Computed values

When CoAl (Pmmn) is calculated with EAM (force field) (remark: doubtful: it relaxed to a cell whose proportions differ from the given one's by over 8%; without LO-TO splitting), the highest-frequency Γ mode without LO–TO splitting is 304 1/cm. When PtNi2Zn (#119) is calculated with DFT (PBEsol) (remark: without LO-TO splitting), the highest-frequency Γ mode without LO–TO splitting is 250 1/cm. We ran r2SCAN meta-GGA on ZrSnSi2O7 (#5) (remark: without LO-TO splitting) and found that its highest-frequency Γ mode without LO–TO splitting is 1027 1/cm. When Be2Pb3S3Se2 (#166) is calculated with PET-MAD-S 1.6 (machine-learned potential) (remark: without LO-TO splitting), the highest-frequency Γ mode without LO–TO splitting is 381 1/cm. When zirconium silicon sulfide (#129) (-3% biaxial strain in the (110) plane) is calculated with DFT (PBEsol) (remark: without LO-TO splitting), the highest-frequency Γ mode without LO–TO splitting is 442 1/cm. Measurements on unstrained ZrSiS (tetragonal PbFCl-type, P4/nmm) find a highest zone-centre phonon of 347 cm⁻¹ (single crystal, 300 K, Raman spectroscopy). We ran MACE-MPA-0 (machine-learned potential) on Mn3Fe4Co (#10) (remark: without LO-TO splitting) and found that its highest-frequency Γ mode without LO–TO splitting is 258 1/cm. When ZrTi2Ru (#99) is calculated with DFT (PBEsol) (remark: without LO-TO splitting), the highest-frequency Γ mode without LO–TO splitting is 279 1/cm. We ran HSE06 hybrid DFT on Sr2CuAg (P4/mmm) (remark: without LO-TO splitting) and found that its highest-frequency Γ mode without LO–TO splitting is 113 1/cm. When C7H3IN4 (P21) (at 1.5 GPa) is calculated with rVV10 (remark: without LO-TO splitting), the highest-frequency Γ mode without LO–TO splitting is 3150 1/cm. We ran PET-OMAD-S (machine-learned potential) on NbPt (#51) (remark: without LO-TO splitting) and found that its highest-frequency Γ mode without LO–TO splitting is 208 1/cm. We ran r2SCAN meta-GGA on Ag2AsS3 (Imm2) (-4.5% biaxial strain in the (100) plane, other dimensions held) (remark: without LO-TO splitting) and found that its highest-frequency Γ mode without LO–TO splitting is 397 1/cm. When K2NaLiSSe (#25) (-0.5% biaxial strain in the (100) plane) is calculated with r2SCAN+D3(BJ) (remark: without LO-TO splitting), the highest-frequency Γ mode without LO–TO splitting is 313 1/cm. When YAl2Ge2 (#164) is calculated with r2SCAN meta-GGA (remark: without LO-TO splitting), the highest-frequency Γ mode without LO–TO splitting is 301 1/cm. We ran r2SCAN meta-GGA on ZnP2S6 (#15) (remark: without LO-TO splitting) and found that its highest-frequency Γ mode without LO–TO splitting is 643 1/cm. When LaCuSe2 (#51) is calculated with DFT (PBEsol) (remark: without LO-TO splitting), the highest-frequency Γ mode without LO–TO splitting is 305 1/cm. We ran r2SCAN meta-GGA on marcasite-type osmium diphosphide (#58) (remark: without LO-TO splitting) and found that its highest-frequency Γ mode without LO–TO splitting is 538 1/cm.